Q: What does DFT-r2SCAN give for YMnAsO [No. 129]?
A: The maximum on-site magnetic moment is 3.79 Bohr magnetons, the saturation magnetization is 0.00 T and the E(lowest non-FM order) − E(FM) is -508 meV per magnetic atom.

Task: estimate the r2SCAN+rVV10 result for CsAgPoTe [No. 129].
Answer: density 6.54 g cm⁻³, decomposition energy (negative if stable) 93 meV/atom, atomisation energy per atom 2.72 eV atom⁻¹ and DOS at the Fermi level 0.43 per eV per atom

Q: What does PET-MAD-S 1.6 (machine-learned potential) give for 3C-SiC [F-43m] (at 15 GPa)?
A: The cell volume per atom is 9.7 Å^3/atom.
In experiments on SiC (F-43m) at ambient pressure, the volume is 10.35 Å³/atom (diffraction).

Task: estimate the PET-OMat-S (machine-learned potential) result for α-Ti [No. 194].
Answer: bulk modulus B 108 GPa
Experiment gives it a bulk modulus of 107.3 GPa (α (hcp), 298 K, derived from measured elastic constants).

Q: What does DFT-PBEsol give for B1 SrTe (-0.8% isotropic strain within the (001) plane) (remark: without LO-TO splitting)?
A: The highest-frequency Γ mode without LO–TO splitting is 126 cm⁻¹.

Task: estimate the DFT-r2SCAN result for KNa2PO4 [No. 121].
Answer: formation enthalpy -2.38 eV atom⁻¹

Task: estimate the DFT (LDA) result for Ti2RuMo [P4/mmm].
Answer: formation enthalpy -0.44 eV atom⁻¹

Task: estimate the DFT-PBEsol result for rock-salt ZrN [Fm-3m].
Answer: mean linear thermal expansion coefficient at 300 K (full QHA, PBEsol) 6.6 10⁻⁶/K and PBEsol thermal expansion mode cancellation ratio −α_neg/α_pos at 300 K 0.0 %
Measurements on ZrN (Fm-3m) find a linear thermal expansion coefficient of 7.24 10⁻⁶/K (293 to 1373 K, porosity 4.4%).

Task: estimate the MS2 result for rock-salt ZrC [No. 225].
Answer: DOS near EF (about ±0.2 eV) 0.141 states/eV per atom

Task: estimate the DFT-HSE06 result for BaNb2WSe6 [No. 189].
Answer: formation enthalpy -1.21 eV atom⁻¹

Task: estimate the DFT-HSE06 result for alumotantite (AlTaO4).
Answer: electronic dielectric constant 4.24, min. optical phonon freq. (Γ point) 90 cm⁻¹ and wavenumber of the highest vibrational mode at the Brillouin zone center with TO–LO splitting 879 cm⁻¹

Q: What does DFT-HSE06 give for Li2SnTeO6 [No. 146]?
A: The calculated band gap is 3.83 eV.
Experiment gives Li2SnTeO6 (Pnn2) a band gap of 4.0 eV.